Simulation summary

CrMnRuGe (space group F-43m) was studied in DFT (r2SCAN), where its electronic density of states at the Fermi level N(E_F) equals 0.47 per eV per atom.
Within DFT (r2SCAN), TiTaInC (space group P6̄m2) is found to have a titanium 3d occupation number per atom of 2.8, an occupied Ti 3d band centre relative to E_F of -2.55 eV, a tantalum 5d occupation number per atom of 3.9, an occupied Ta 5d band centre relative to E_F of -3.21 eV, an indium 5s occupation number per atom of 1.1 and an occupied In 5s band centre relative to E_F of -5.95 eV.
Within r2SCAN+rVV10, CsLi3At4 (space group Pm) is found to have an energy above the convex hull of 12 meV per atom, a ρ_calc of 5.27 g/cc and a formation enthalpy with spin-orbit coupling of -1.134 eV per atom.
C₄H₈N₂O₃ (space group P2₁) was studied in hybrid DFT (HSE06), where its calculated min. direct gap equals 6.14 eV and its bandgap calculated with spin–orbit coupling (SOC) equals 5.97 eV. When C4H8N2O3 (P21) is measured, the optical gap is 4.95 eV (powder, 300 K, optical absorption onset).
Within HSE06 with spin–orbit coupling, holes in BaMgP2O7 (space group P21/c) (remark: The holes are so heavy that they may hop rather than move in bands, which the calculation assumes) is found to have an absolute Seebeck coefficient S(T = 600 K) at doping level N = 1e+18 cm⁻³ of 806 μV/K, an absolute Seebeck coefficient S(T = 600 K) at doping level N = 1e+19 cm⁻³ of 607 μV/K, an absolute Seebeck coefficient S(T = 600 K) at doping level N = 1e+20 cm⁻³ of 409 μV/K and an absolute Seebeck coefficient S(T = 600 K) at doping level N = 1e+21 cm⁻³ of 212 μV/K.
Ag2MgInSe4 (space group I-4) was studied in r2SCAN+rVV10, where its electronic density of states at the Fermi level N(E_F) equals 0.78 per eV per atom.
ScNb₂O₂N₃ (space group Cmcm) was studied in Meep, on r2SCAN with the gap of HSE06, where its extinction ratio of the wire grid at 248 nm equals 50.0 dB and its wire-grid transmittance T at λ = 248 nm equals 42 %.
Within r2SCAN+rVV10 with HSE06 band edges, the c-BN(110)/PbSe(110) heterojunction is found to have a valence band step from PbSe to BN of -2.40 eV and a conduction band step from PbSe to BN of 3.08 eV.
Within DFT (r2SCAN), La₃PdAg₂ (space group Cmmm) is found to have a color coordinate L* of 76, a CIELAB red-green coordinate a* of -10, a b* of 1 and a chroma (C*_ab) of 10.
Within DFT (PBEsol), Li₂ScAlO₄ (space group I4̄2m) is found to have a Voigt–Reuss–Hill shear modulus of 40.42 GPa, an isotropic Young's modulus in the Voigt–Reuss–Hill (VRH) scheme of 105.5 GPa, a C11 of 164.2 GPa, a C12 of 101.2 GPa and a C13 of 80.56 GPa.
Within DFT (r2SCAN), CrB-type SrSi (space group Cmcm) is found to have an average volume per atom of 28 Å^3/atom. In experiments on it, the volume is 27.64 Å³/atom (diffraction).
AuZn3 (space group Pm-3m) (on the lattice of AuNi3) was studied in AM05, where its DOS near E_F (about ±0.2 eV) equals 0.179 states/eV per atom and its mean Fermi velocity ⟨v_F⟩ equals 14.80 10⁵ m/s.